Measurements on InSe (R3m) find a = 4 Å (rhombohedral, X-ray diffraction) and a density of 5.59 g/cm³ (rhombohedral). HSE06+D3 gives gamma-indium(II) selenide a cell parameter a of 4.026 Å, a c lattice constant of 25.74 Å, a ρ of 5.344 g/cm3, a mean nearest-neighbour distance of 2.639 Å, a shortest center-to-vertex distance in the In coordination polyhedron of 2.639 Å and a longest In bond length in the first coordination shell of 2.788 Å.

r2SCAN meta-GGA predicts that Rb₃CdH₅ in No. 140 (+2.4% (001) biaxial strain) has a cell parameter a of 8.150 Å, a c lattice constant of 11.94 Å, a ρ of 3.130 g/cm3, a mean nearest-neighbour distance of 2.325 Å, a shortest center-to-vertex distance in the Rb coordination polyhedron of 2.904 Å and a longest Rb bond length in the first coordination shell of 3.391 Å.

r2SCAN meta-GGA predicts that a P atom occupying a C lattice site (next to 6 Ti) in ZrTi₃C₂ in No. 164 (1-in-12 replacement) has a cell parameter a of 6.302 Å, a c lattice constant of 5.121 Å, a doped-site bond distance d_avg, averaged over the 6 nearest neighbours of 2.357 Å and a lattice volume change on a per-atom basis of 2.406 %.

Experimentally, CuMn2InSe4 (I-42m) has a = 5.811, c = 11.574 Å (powder X-ray diffraction). r2SCAN meta-GGA predicts that stannite-type CuMn₂InSe₄ has a cell parameter a of 5.814 Å and a c lattice constant of 11.68 Å.

Experimentally, YAuGe (P63mc) has a = 4.41, c = 7.309 Å (diffraction). r2SCAN+D3 predicts that YAuGe in No. 186 has a cell parameter a of 4.407 Å and a c lattice constant of 7.333 Å.

When LuPO4 (I41/amd) at ambient pressure is measured, a = 6.792, c = 5.954 Å (diffraction) and the density is 6.5 g/cm³ (single crystal, Ce-activated). r2SCAN meta-GGA predicts that zircon-type LuPO4 in I41/amd (at 4 GPa) has a cell parameter a of 6.731 Å, a c lattice constant of 5.928 Å, a ρ of 6.675 g/cm3, a mean nearest-neighbour distance of 1.651 Å, a shortest center-to-vertex distance in the O coordination polyhedron of 1.535 Å and a longest O bond length in the first coordination shell of 1.535 Å.

HSE06 hybrid DFT gives ZnIn₂SnP₄ in No. 42 (remark: doubtful: a label or description may not fit the structure that was computed) a cell parameter a of 8.175 Å and a length of lattice vector b of 8.180 Å.

r2SCAN meta-GGA predicts that Sc₃Co₂Pd in No. 123 has a cell parameter a of 3.195 Å, a c lattice constant of 9.601 Å, a ρ of 6.085 g/cm3, a mean nearest-neighbour distance of 2.737 Å and a shortest interatomic distance of 2.705 Å.

r2SCAN meta-GGA predicts that a Se atom occupying a S lattice site (site 1 of 2) in Bi₂S₃O₁₂ in No. 15 (1-in-6 replacement) has a cell parameter a of 17.66 Å, a length of lattice vector b of 6.813 Å, a c lattice constant of 8.391 Å, a doped-site bond distance d_avg, averaged over the 4 nearest neighbours of 1.648 Å and a lattice volume change on a per-atom basis of 1.995 %.

r2SCAN meta-GGA predicts that Au₃Cu₄Si in No. 123 (P = 9 GPa) (remark: doubtful) has a cell parameter a of 2.761 Å and a c lattice constant of 14.03 Å.

r2SCAN meta-GGA gives LaZnAl in No. 44 (-2% (001) biaxial strain) a cell parameter a of 4.581 Å, a length of lattice vector b of 7.612 Å, a c lattice constant of 7.744 Å, a ρ of 5.689 g/cm3, a mean nearest-neighbour distance of 2.818 Å and a shortest center-to-vertex distance in the Zn coordination polyhedron of 2.656 Å.

Experimentally, I (Cmce) has a = 4.78, c = 9.77 Å (on the paper's own axes). HSEsol gives orthorhombic elemental iodine in No. 64 a cell parameter a of 7.501 Å, a length of lattice vector b of 4.505 Å and a c lattice constant of 9.718 Å.

r2SCAN meta-GGA gives PbSe₃ in No. 62 a cell parameter a of 8.899 Å, a length of lattice vector b of 7.547 Å and a c lattice constant of 7.096 Å.

DFT (PBEsol) gives FeCo₃B₄ in No. 6 (under uniaxial strain of -1.5% in the [010] direction) a cell parameter a of 3.916 Å, a length of lattice vector b of 2.981 Å, a c lattice constant of 5.160 Å, a ρ of 7.605 g/cm3, a mean nearest-neighbour distance of 1.948 Å and a shortest center-to-vertex distance in the Fe coordination polyhedron of 2.088 Å.

r2SCAN meta-GGA predicts that Se substituting for As (site 3 of 6) in GaAl3B2As6 in P3m1 (1 in 24) has a cell parameter a of 3.820 Å, a c lattice constant of 18.84 Å, a doped-site bond distance d_avg, averaged over the 4 nearest neighbours of 2.497 Å and a lattice volume change on a per-atom basis of 0.299 %.

r2SCAN meta-GGA gives ZrNbSiGe in No. 47 (+1% (100) biaxial strain) a cell parameter a of 3.733 Å, a length of lattice vector b of 3.862 Å, a c lattice constant of 4.902 Å, a ρ of 6.693 g/cm3, a mean nearest-neighbour distance of 2.686 Å and a shortest center-to-vertex distance in the Si coordination polyhedron of 2.686 Å.